CuGaSe2 [I-42m] by WC -> cell volume per atom 22.9 Å^3/atom [experiment: CuGaSe2 (I-42d): volume 21.76 Å³/atom (293 K, diffraction)]
Fe₂Co₂Al [R3̄m] by r2SCAN+DMFT at 600 K with a fixed double counting -> magnetic-ion share of the DMFT DOS at the gap edge where that share is smaller (0 if gapless or if a wide band sets the gap) 0.00 %
lead metasilicate (PbSiO₃) [Pm3̄m] by DFT (LDA) -> lowest ω_opt(Γ) (< 0 if imaginary) 150.0 cm⁻¹, one-third of the trace of the high-frequency dielectric tensor 5.905, polarization-averaged long-wavelength refractive index 2.430, extraordinary minus ordinary refractive index 0.000 [experiment: PbSiO3 (alamosite, P2/c): size of the birefringence 0.021 (single crystal, at 589 nm); PbSiO3 (monoclinic): refractive index 1.961 (at 589 nm, single value)]
bismuth telluride (Bi₂Te₃) [R3m], electrons as charge carriers by HSE06+SOC -> maximum S²σ/τ at 900 K for abs(S) ≥ 100 μV/K 16 ×10¹⁰ W/(m K² s)